[r2SCAN] HfTi2SnC4 [P3m1]: calculated E_g (direct) = 1.144 eV
[r2SCAN] Ba2Ag2SeTeCl2 [P4mm]: calculated E_g (direct) = 2.001 eV
[BEEF-vdW] HfZrCo2As2 [P-4m2], in the HfZrIr2As2 lattice: calculated E_g (direct) = 0.596 eV
[r2SCAN] SnSeS4 [P2/m], P = 4 GPa: calculated E_g (direct) = 1.650 eV
[HSE06] SnAt2 [P63mc], atomically thin sheet, 1L: calculated E_g (direct) = 2.607 eV, directionally averaged hole effective mass (harmonic mean) = 0.725 mₑ
[PBEsol+D3(BJ)] Al2PSb [P3m1], (0001) plane strained biaxially by +3%, remaining dimensions unchanged (remark: doubtful: the gap is so narrow that the bands may be crossed or inverted): calculated E_g (direct) = 0.099 eV
[r²SCAN0] TlSnI3 [R-3]: calculated E_g (direct) = 3.396 eV
[EV93] B3 AlSb: calculated E_g (direct) = 1.869 eV; vs experiment: smallest direct gap 2.3 eV (300 K)
[TASK] Be2Zn3S5 [R3m], at 5 GPa: calculated E_g (direct) = 4.698 eV
[r²SCAN+D3(BJ)] beta-InSe: calculated E_g (direct) = 0.875 eV; vs experiment: band gap 1.27 eV (300 K, optical absorption)
[DD-RSH-CAM] Ga2Se3 [I41md], +2.4% biaxial strain in the (001) plane, other dimensions held: calculated E_g (direct) = 3.237 eV; vs experiment: unstrained Ga2Se3 (α, sphalerite, F-43m): smallest direct gap 2.1 eV
[HSE06] MgCd3SeTe3 [Amm2]: calculated E_g (direct) = 1.559 eV
[LC-ωPBE] GaBP2 [P-4m2], P = 4 GPa: calculated E_g (direct) = 5.945 eV
[TPSSh] CuCNSe [P63mc]: calculated E_g (direct) = 2.894 eV, median optical transition energy = 6.373 eV
[GLLB-SC] Pb2BiTaO6 [C2/m], (100) plane strained biaxially by -3%, remaining dimensions unchanged: calculated E_g (direct) = 3.800 eV
[DD-r²SCANH] SnN2 [Pa-3]: calculated E_g (direct) = 2.682 eV